First-principles data

crystal & space group & system & theory & result & experiment \\
\hline
YbRhCu & Imma & - & DFT-r2SCAN & energy above hull (E_hull) 0.0 meV atom⁻¹; cohesive energy (E_coh) 4.29 eV per atom; DOS at EF 1.63 per eV per atom; Sommerfeld parameter γ from the bare DOS at EF 11.49 mJ/(mol K²); ρ_calc 11.33 g/cc; ΔHf (incl. SOC) -0.528 eV per atom & - \\
Sc6Sb3TeSe2 & C2/m & - & DFT-r2SCAN & energy above hull (E_hull) 46 meV atom⁻¹; cohesive energy (E_coh) 4.63 eV per atom; DOS at EF 0.49 per eV per atom; Sommerfeld parameter γ from the bare DOS at EF 13.9 mJ/(mol K²); ρ_calc 5.36 g/cc; ΔHf (incl. SOC) -1.371 eV per atom & - \\
La2SiO4Te & Pbcm & - & DFT-r2SCAN & constant-volume heat capacity at 50 K 40.0 J/(mol K); constant-volume heat capacity at 100 K 84.0 J/(mol K); constant-volume heat capacity at 200 K 130.4 J/(mol K); constant-volume heat capacity at 298 K 154.4 J/(mol K); constant-volume heat capacity at 600 K 184.0 J/(mol K); constant-volume heat capacity at 1000 K 193.6 J/(mol K) & - \\
TaMn2 & Fd-3m & - & DFT-r2SCAN & energy above hull (E_hull) 42 meV atom⁻¹; cohesive energy (E_coh) 4.86 eV per atom; DOS at EF 0.87 per eV per atom; Sommerfeld parameter γ from the bare DOS at EF 6.15 mJ/(mol K²); ρ_calc 11.68 g/cc; ΔHf (incl. SOC) -0.059 eV per atom & TaMn2 (P63/mmc): formation enthalpy = -43 kJ/mol (by direct synthesis calorimetry) \\
Ni3PdSi4 & Pmm2 & - & DFT-r2SCAN & energy above hull (E_hull) 103 meV atom⁻¹; cohesive energy (E_coh) 4.98 eV per atom; DOS at EF 0.25 per eV per atom; Sommerfeld parameter γ from the bare DOS at EF 4.80 mJ/(mol K²); ρ_calc 6.79 g/cc & - \\
CaNbIr2Al(100) surface & I-4m2 & 8.3 Å film & PBEsol+DMFT & Sommerfeld constant 9.210 mJ/(mol K²) & - \\
ScZrSi & P-62m & - & DFT-r2SCAN & energy above hull (E_hull) 62 meV atom⁻¹; cohesive energy (E_coh) 5.51 eV per atom; DOS at EF 0.76 per eV per atom; Sommerfeld parameter γ from the bare DOS at EF 5.40 mJ/(mol K²); ρ_calc 4.62 g/cc & - \\
HfNb3Co8Al4 & Pm-3m & - & PBEsol+DMFT & Sommerfeld constant 106.61 mJ/(mol K²) & - \\
Y2V2Si2C & C2/m & - & DFT-r2SCAN & energy above hull (E_hull) 56 meV atom⁻¹; cohesive energy (E_coh) 5.64 eV per atom; DOS at EF 0.44 per eV per atom; Sommerfeld parameter γ from the bare DOS at EF 7.28 mJ/(mol K²); ρ_calc 4.86 g/cc & - \\
(CH6N3)(BF4) & R3m & - & r²SCAN+rVV10 & phonon entropy at 50 K 27 J/(mol K); phonon entropy at 100 K 74 J/(mol K); phonon entropy at 200 K 150 J/(mol K); phonon entropy at 298 K 213 J/(mol K); phonon entropy at 600 K 366 J/(mol K); phonon entropy at 1000 K 507 J/(mol K) & - \\
Sc2MgN & Cmcm & - & DFT-r2SCAN & energy above hull (E_hull) 59 meV atom⁻¹; cohesive energy (E_coh) 4.70 eV per atom; DOS at EF 0.64 per eV per atom; Sommerfeld parameter γ from the bare DOS at EF 6.04 mJ/(mol K²); ρ_calc 3.07 g/cc & - \\
LaTiSi3 & P6_3/mmc & - & PBEsol+DMFT & Sommerfeld constant 3.050 mJ/(mol K²) & - \\
C12H12Br4CuN2 & P-1 & at 8 GPa & PBEsol+DMFT & Sommerfeld constant 9.39 mJ/(mol K²) & - \\
CeMnH5 & Cmcm & - & DFT-r2SCAN & energy above hull (E_hull) 10 meV atom⁻¹; cohesive energy (E_coh) 3.08 eV per atom; DOS at EF 0.15 per eV per atom; Sommerfeld parameter γ from the bare DOS at EF 2.45 mJ/(mol K²); ρ_calc 5.58 g/cc & - \\
Y2MgPt4Ga3 & P-4m2 & - & DFT-r2SCAN & energy above hull (E_hull) 47 meV atom⁻¹; cohesive energy (E_coh) 5.15 eV per atom; DOS at EF 0.40 per eV per atom; Sommerfeld parameter γ from the bare DOS at EF 9.3 mJ/(mol K²); ρ_calc 10.67 g/cc; ΔHf (incl. SOC) -1.016 eV per atom & - \\
SrCaY2In4 & R-3m & - & DFT-r2SCAN & energy above hull (E_hull) 57 meV atom⁻¹; cohesive energy (E_coh) 3.26 eV per atom; DOS at EF 0.50 per eV per atom; Sommerfeld parameter γ from the bare DOS at EF 9.44 mJ/(mol K²); ρ_calc 5.58 g/cc & - \\
Sc2Ru5ZnB2 & P4/mbm & - & DFT-r2SCAN & energy above hull (E_hull) 20 meV atom⁻¹; cohesive energy (E_coh) 5.84 eV per atom; DOS at EF 0.84 per eV per atom; Sommerfeld parameter γ from the bare DOS at EF 19.8 mJ/(mol K²); ρ_calc 8.69 g/cc & - \\
Ta2Sb2S7 & Imm2 & - & r²SCAN+rVV10 & constant-volume heat capacity at 50 K 64 J/(mol K); constant-volume heat capacity at 100 K 138 J/(mol K); constant-volume heat capacity at 200 K 218 J/(mol K); constant-volume heat capacity at 298 K 246 J/(mol K); constant-volume heat capacity at 600 K 267 J/(mol K); constant-volume heat capacity at 1000 K 272 J/(mol K) & - \\
Cu2Ag7 & I4/mmm & - & DFT-r2SCAN & energy above hull (E_hull) 35 meV atom⁻¹; cohesive energy (E_coh) 3.06 eV per atom; DOS at EF 0.27 per eV per atom; Sommerfeld parameter γ from the bare DOS at EF 5.67 mJ/(mol K²); ρ_calc 10.18 g/cc & - \\
Nb2PdS4 & C2/m & - & PBEsol+DMFT & Sommerfeld constant 9.674 mJ/(mol K²) & - \\
Hf6CrSb2 & P-62m & - & DFT-r2SCAN & energy above hull (E_hull) 24 meV atom⁻¹; cohesive energy (E_coh) 5.56 eV per atom; DOS at EF 0.53 per eV per atom; Sommerfeld parameter γ from the bare DOS at EF 11.25 mJ/(mol K²); ρ_calc 11.98 g/cc; ΔHf (incl. SOC) -0.369 eV per atom & - \\
Ti3Rh(001) surface & Cmcm & 8.8 Å film & PBEsol+DMFT & Sommerfeld constant 15.120 mJ/(mol K²) & - \\
Y2MgAu4Zn3 & P-4m2 & - & DFT-r2SCAN & energy above hull (E_hull) 77 meV atom⁻¹; cohesive energy (E_coh) 3.39 eV per atom; DOS at EF 0.45 per eV per atom; Sommerfeld parameter γ from the bare DOS at EF 10.7 mJ/(mol K²); ρ_calc 9.99 g/cc; ΔHf (incl. SOC) -0.606 eV per atom & - \\
FeGeOS & Pca21 & - & DFT-r2SCAN & phonon entropy at 50 K 14.4 J/(mol K); phonon entropy at 100 K 40.0 J/(mol K); phonon entropy at 200 K 84.8 J/(mol K); phonon entropy at 298 K 118.0 J/(mol K); phonon entropy at 600 K 183.2 J/(mol K); phonon entropy at 1000 K 232.8 J/(mol K) & - \\
Sc3Ga4O10 & R-3m & - & a learned potential, harmonic, at constant volume, without any electrons' part, on a structure that the potential relaxed and DFT didn't & harmonic phonon heat capacity at 298 K calculated with a machine-learned potential 325 J/(mol K) & - \\
Cu6InO8 & Fm-3m & - & r²SCAN, harmonic, at constant volume & r²SCAN-calculated harmonic lattice heat capacity Cv at 298 K 291 J/(mol K) & - \\
Ca5MgZn6 & Immm & - & DFT-r2SCAN & energy above hull (E_hull) 66 meV atom⁻¹; cohesive energy (E_coh) 1.94 eV per atom; DOS at EF 0.60 per eV per atom; Sommerfeld parameter γ from the bare DOS at EF 17.0 mJ/(mol K²); ρ_calc 3.70 g/cc & - \\
FeNi7B4 & Cmm2 & +3% shear strain between [001] and [010] & PBEsol+DMFT & Sommerfeld constant 36.73 mJ/(mol K²) & - \\
SrCoIn5 & P4/mmm & - & DFT-r2SCAN & energy above hull (E_hull) 89 meV atom⁻¹; cohesive energy (E_coh) 2.85 eV per atom; DOS at EF 0.36 per eV per atom; Sommerfeld parameter γ from the bare DOS at EF 5.95 mJ/(mol K²); ρ_calc 7.16 g/cc & - \\
NiSe2 & P-3m1 & - & PBEsol+DMFT & Sommerfeld constant 3.516 mJ/(mol K²) & NiSe2 (Pa-3): Sommerfeld coefficient = 8.49 mJ/(mol K²) (by heat capacity) \\
ScCoBC & Pmc2_1 & - & PBEsol+DMFT & Sommerfeld constant 9.716 mJ/(mol K²) & - \\
Fe5Ge3 & I4/mcm & - & PBEsol+DMFT & Sommerfeld constant 149.28 mJ/(mol K²) & - \\